First-principles data

LaSH in P63/mmc | PBEsol | atomic volume 17.3 Å³ per atom
orthorhombic Co$_2$PtNiAlSi in No. 24, biaxially strained by -1.5% in the (100) plane | SG4 | atomic volume 13.1 Å³ per atom
triclinic C$_{23}$H$_{25}$NO$_4$ in No. 2 | PET-MAD-S 1.6+D3(BJ) (machine-learned potential) | atomic volume 9.3 Å³ per atom [observed: volume 9.66 Å³/atom (173 K, diffraction)]
triclinic MnFeB in No. 2 | r²SCAN | atomic volume 9.4 Å³ per atom
cubic Pt$_6$GaSn in No. 225, at 6 GPa | PET-MAD-S 1.6 (machine-learned potential) | atomic volume 15.2 Å³ per atom
CuPtSn8 in C222 | SevenNet-l3i5 (machine-learned potential) | atomic volume 24.7 Å³ per atom
orthorhombic WPdCo in No. 63 | PBEsol | atomic volume 13.2 Å³ per atom
LaBiO4 in C2/c | r²SCAN | atomic volume 14.9 Å³ per atom